First-principles data

## half-Heusler titanium nickel tin
strained cells' stresses (r2SCAN) results
longitudinal elastic stiffness given to AMSET: 239 GPa

## Sr3ZnPtO6 [R-3c], Pt vacancy, in the growth that favours it most
r2SCAN with HSE06 band edges results
remark: further charges may be stable
E_f(q = +2, E_F = E_VBM): 5.20 eV
E_f(q = 0, E_F = E_VBM): 5.22 eV
E_f(q = -1, E_F = E_VBM): 6.50 eV
E_f(q = -2, E_F = E_VBM): 6.93 eV
E_f(q = -3, E_F = E_VBM): 7.65 eV
E_f(q = -4, E_F = E_VBM): 9.35 eV

## Ca2Cs3Br7 [I4/mmm]
r2SCAN results
rigidity modulus: 9 GPa
Young's modulus: 22 GPa

## MgZn3Te4 [I-42m]
r2SCAN results
rigidity modulus: 21 GPa
Young's modulus: 55 GPa

## Re3Gd2Si5 [P4/mnc]
r2SCAN results
average partial charge on gadolinium by Bader partitioning: 1.54 e
average partial charge on rhenium by Bader partitioning: -0.79 e
average partial charge on silicon by Bader partitioning: -0.14 e

## Ir5RuMg2B2 [P4/mbm]
r2SCAN results
EFG V_zz (Mg): 0.32 ×10²¹ V/m²
asymmetry parameter of the electric field gradient at Mg: 0.57
absolute value of eQV_zz/h at the magnesium nucleus: 1.56 MHz
maximum magnesium nuclear quadrupole resonance (NQR) frequency: 0.442 MHz
EFG V_zz (Ru): 3.28 ×10²¹ V/m²
asymmetry parameter of the electric field gradient at Ru: 0.00

## CO2TeF6(010) surface [P-1]
r2SCAN+rVV10 results
surface energy σ: 0.11 J/m^2

## PtFeHf2 [P4/mmm]
r2SCAN results
partial DOS of Hf 5d states at E_F per eV and Hf atom: 0.57
partial DOS of Fe 3d states at E_F per eV and Fe atom: 0.43
partial DOS of Pt 5d states at E_F per eV and Pt atom: 0.25

## Ga2CaCl8 [C2/m]
r2SCAN+rVV10 results
calculated smallest valence-to-conduction band separation at the same k-point: 4.70 eV

## MoNa4O2N2 [P-1]
r2SCAN results
CBM effective mass: 0.91 mₑ

## La3Ni6Zn5 [Immm]
r2SCAN results
average vacancy-set energy: 0.87 eV

## SnCu2BaSeS3 [P1], p-type carriers
HSE06 with spin–orbit coupling results
thermoelectric power at 900 K and a carrier density of 1e+18 cm⁻³: 731 μV/K
thermoelectric power at 900 K and a carrier density of 1e+19 cm⁻³: 533 μV/K
thermoelectric power at 900 K and a carrier density of 1e+20 cm⁻³: 339 μV/K
thermoelectric power at 900 K and a carrier density of 1e+21 cm⁻³: 166 μV/K

## nickel trifluoride [Pm-3m], with the lattice vectors of TiF3
optB88-vdW results
lowest optical phonon frequency at Γ (imaginary shown as negative): 103.4 cm⁻¹

## In3PS3 [Pmn21]
r2SCAN+rVV10 results
rigidity modulus: 15 GPa
Young's modulus: 39 GPa

## Rb2Sb4S7 [P-1]
HSE06+D3 results
volume per atom: 28.6 Å³ per atom
observed: Rb2Sb4S7 (P21/c): volume = 28.39 Å³/atom (diffraction)

## In9Rh4Sc11 [Cmmm]
r2SCAN results
magnetization: 0.021 T
spin polarisation P(E_F): 1 %

## SnMnNa2Br6 [R3]
PBEsol+DMFT results
maximum PM-phase persistent d-shell moment: 4.873 μ_B
maximum instantaneous local moment of a d shell: 4.886 μ_B

## gamma-sodium tetrafluoroberyllate
HSE06 results
calculated smallest valence-to-conduction band separation at the same k-point: 9.14 eV

## La–Al–O glass (20 at.% La, 20 at.% Al and 60 at.% O), tantalum replacing lanthanum, average over sites
HSE06 results
remark: this method failed its lab check; a learned potential made the glass
transition level (0/+2) above E_v: 4.11 eV
transition level (0/+2) below E_c: 1.15 eV
transition level (-1/+1) above E_v: 4.47 eV
transition level (-1/+1) below E_c: 0.80 eV

## RuBaF6 [R-3m]
r2SCAN results
average partial charge on barium by Bader partitioning: 1.79 e
average partial charge on ruthenium by Bader partitioning: 2.20 e
average partial charge on fluorine by Bader partitioning: -0.67 e

## AgLaBaTe2S [Cmcm]
r2SCAN+rVV10 results
root-mean-square displacement of Ag along one axis at 0 K: 0.048 Å
root-mean-square displacement of Ba along one axis at 0 K: 0.041 Å
root-mean-square displacement of La along one axis at 0 K: 0.037 Å
root-mean-square displacement of Te along one axis at 0 K: 0.040 Å
root-mean-square displacement of S along one axis at 0 K: 0.054 Å

## Al8SbAs7 [F-43m], self-trapped hole polaron
r2SCAN results
remark: no self-trapped carrier was found
energy gain upon self-trapping: 0.00 eV

## IrOs2B6 [Pmmn]
HSE06 results
calculated energy band gap: 0.00 eV

## La2Rh2AsPO2 [P4mm]
r2SCAN results
current spin polarisation P: 17 %

## Zn4HgSe2Te3 [R3m]
HSE06 results
volume per atom: 27.8 Å³ per atom

## Zr5Pb3 [P63/mcm]
r2SCAN+rVV10 results
magnetic moment per atom: 0.00 μ_B/atom

## NiCu [P-3m1], superlattice, 2/2 stacking
vdW-DF results
density of states within about 0.4 eV of the Fermi energy: 1.105 states/eV per atom
spin polarization ratio near the Fermi energy: -37.18 %
maximum local spin moment: 0.378 μ_B

## U3Hf2ZrN6 [C2/m]
r2SCAN results
absolute value of eQV_zz/h at the zirconium nucleus: 1.12 MHz
maximum zirconium nuclear quadrupole resonance (NQR) frequency: 0.325 MHz

## PdNi3Ca2Ge4 [P-4m2]
r2SCAN results
resistivity–mean free path product along the worst axis: 26.9 ×10⁻¹⁶ Ω m²

## Hg3MgTe4 [P-43m]
r2SCAN and r2SCAN+rVV10 results
high-frequency dielectric constant ε_∞: 10.7
phonon contribution to the static permittivity: 7.28
refractive index: 3.27
Δn: 0.000
optical reflectivity at photon energies below E_g: 0.283
high-frequency polarizability α_∞: 50.2 Å³ per formula unit

## Sc4Sr3O9 [R3]
r2SCAN results
volume per atom: 13.7 Å³ per atom

## Al2USi [P4/mmm]
r2SCAN results
volume per atom: 18.3 Å³ per atom